* Ca-Co-Au compound Ca2Co3Au in R-3m: r2SCAN+rVV10 net magnetic moment μ 0.66 μB per atom
* Zr3CoPtNiAl3 in P-6: GGA-PBEsol formation energy per atom -0.79 eV/atom
* Mo0.75W0.25Se2/HfSeS vdW heterojunction: r2SCAN+rVV10 interlayer binding energy per unit area 15.50 meV Å⁻², interlayer distance 3.427 angstrom, interfacial dipole step ΔV -0.037 eV
* K2HgO2(101) with a La2SiO5(10-1) overlayer, fit 2: r2SCAN+rVV10 W_sep 0.694 J/m2, shortest film–substrate distance 2.37 angstrom, interface dipole barrier 2.34 eV
* As7 O12 Sb1 in P1: r2SCAN+D3(BJ) (remark: doubtful) harmonic average of the effective mass of holes over crystal directions 2.353 m₀
* ordered Ba0.5Ca0.5Al2O4 in P-31m: r²SCAN linear pressure coefficient of Eg 52.6 meV/GPa, calculated change in band gap per unit volumetric strain -5.83 eV, calculated direct band gap deformation potential ∂Eg,dir/∂ln V -5.83 eV, B 111 GPa
* HfZn2 in P6/mmm: PET-MAD-S 1.6 (machine-learned potential) V/N 16.3 A^3/atom [lab value: HfZn2 (Fd-3m): volume 16.34 Å³/atom (diffraction)]
* Cs3Cu2MnBr8 (cesium copper manganese bromide) in P-3m1: HSE calculated band-gap energy 0.00 eV